Calculated properties

DFT-HSE06 run on TaSbO4 (Pna21) finished: theoretical direct gap Eg^dir = 4.21 eV, theoretical energy gap including spin-orbit interaction = 4.16 eV, theoretical Eg^dir (with SOC) = 4.16 eV; vs expt.: band gap = 3.7 eV (powder, diffuse reflectance)
r2SCAN+rVV10 and r2SCAN run on ordered Bi2Se1.5S1.5 (Pmc21) finished: Fröhlich coupling constant α for electrons = 1.14, binding energy of the electron polaron = 26 meV, hole Fröhlich parameter αh = 1.28, binding energy E_pol of a hole polaron = 28 meV, hole polaron effective mass = 0.92 m0, mean polar LO phonon energy = 22 meV
DFT-HSE06 run on NiPS (P21/c) (remark: doubtful: it includes the strain energy of another functional's geometry) finished: E_f = -0.36 eV/atom
r2SCAN with HSE06 band edges run on 2H-ZnS, point defect Al_Zn, in the growth regime where the defect forms most readily finished: formation energy E_f of the defect with charge +1 for a Fermi level at the top of the valence band = -1.97 eV, formation energy E_f of the defect with charge 0 for a Fermi level at the top of the valence band = 1.43 eV, formation energy E_f of the defect with charge -1 for a Fermi level at the top of the valence band = 5.13 eV